Simulation summary

Calculations on BaAg2Zn2 [I4/mmm] with r2SCAN yield a heat of formation of -0.20 eV atom⁻¹.

Calculations on BaAu2BAs [I4mm] with r2SCAN-L yield a heat of formation of -0.31 eV atom⁻¹.

Calculations on Na2DyBiS4 [P2/m] with r2SCAN yield a heat of formation of -1.51 eV atom⁻¹.

Calculations on VMo3Cr4 [Pmmm] with r2SCAN yield a heat of formation of 0.11 eV atom⁻¹.

With r2SCAN, we obtain for CsZr9Se12 [P-62m] a heat of formation of -1.41 eV atom⁻¹.

Calculations on HfZrTiAlN [Amm2] (superlattice period 1 + 1) with PET-OMat-S (machine-learned potential) yield a heat of formation of -0.99 eV atom⁻¹.

With PET-OMat-S (machine-learned potential), we obtain for In4Pd2GaAl [P-6m2] a heat of formation of -0.21 eV atom⁻¹.

With r2SCAN, we obtain for MnNi2Pd9 [P4/mmm] a heat of formation of -0.10 eV atom⁻¹.

With SCAN, we obtain for LaNi5Al2 [I4/mmm] (remark: doubtful: it includes the strain energy of another functional's geometry) a heat of formation of -0.41 eV atom⁻¹.

Calculations on RuIrF6 [P312] with r2SCAN yield a heat of formation of -1.68 eV atom⁻¹.

With r2SCAN, we obtain for Ca2Au3 [P4/mbm] a heat of formation of -0.78 eV atom⁻¹.

Measurements on K2Si2O5 (Cc) find a formation enthalpy of -2508.7 kJ/mol (monoclinic, 298 K). Calculations on dipotassium disilicate [Cc] with optB88-vdW yield a heat of formation of -2.71 eV atom⁻¹.

Experiment gives TaF5 (C2/m) a formation enthalpy of -1903 kJ/mol (at 298 K). Calculations on tantalum(V) fluoride [P21/c] with r2SCAN+rVV10 yield a heat of formation of -3.41 eV atom⁻¹.

Calculations on Ba3Ni4Ga4 [I-43m] with r2SCAN yield a heat of formation of -0.31 eV atom⁻¹.

Calculations on In2(CN2)3 [R-3c] with r2SCAN yield a heat of formation of -0.04 eV atom⁻¹.

Experiment gives In2O3 (R-3c) a formation enthalpy of -925.92 kJ/mol (α, 298 K). With r2SCAN+rVV10, we obtain for corundum-type In2O3 [R-3c] a heat of formation of -1.89 eV atom⁻¹.

Calculations on YAg2Al [Fm-3m] with r2SCAN yield a heat of formation of -0.34 eV atom⁻¹.

Calculations on Li4GaCr3O8 [P2/m] with r2SCAN+U yield a heat of formation of -2.37 eV atom⁻¹.

Calculations on Sc8GeAs3Se4 [R-3m] with r2SCAN yield a heat of formation of -1.69 eV atom⁻¹.

Calculations on B6P3NSb2 [P3m1] with HSE06 (remark: doubtful: it includes the strain energy of another functional's geometry) yield a heat of formation of 0.17 eV atom⁻¹.

With r2SCAN+U, we obtain for a random alloy of Sr6YMn0.25Sc0.75(BO3)6 [P-1] a heat of formation of -3.23 eV atom⁻¹.

With RPA@r2SCAN, we obtain for Hf2VPt [P4/mmm] a heat of formation of -0.53 eV atom⁻¹.

Calculations on Cs2VOF5 [I4mm] with r2SCAN yield a heat of formation of -3.08 eV atom⁻¹.

With r2SCAN, we obtain for Hf3Nb3Sn2 [R32] a heat of formation of -0.21 eV atom⁻¹.